According to PET-OMAD-S (machine-learned potential), TiSi3Ru4 [No. 229] has an average linear thermal expansion coefficient at 300 K of 8.145 ppm/°C, a Grüneisen parameter at 300 K of 2.097, a constant-pressure heat capacity (Cp) at 300 K of 179.68 J/(mol K) and an absolute entropy at 298.15 K of 192.40 J/(mol K).
At the GGA-PBE level, rock-salt PbSe [No. 225] shows an average linear thermal expansion coefficient at 300 K of 23.37 ppm/°C, a Grüneisen parameter at 300 K of 2.421, a constant-pressure heat capacity (Cp) at 300 K of 51.74 J/(mol K) and an absolute entropy at 298.15 K of 104.50 J/(mol K). Measurements on it find a linear thermal expansion coefficient of 19.4 10⁻⁶/K (295 K), a Grüneisen parameter of 2 (powder, 298 K, thermodynamic), a heat capacity of 50.2 J/(mol K) (cubic, 298 K) and a standard entropy of 105 J/(mol K) (298.15 K).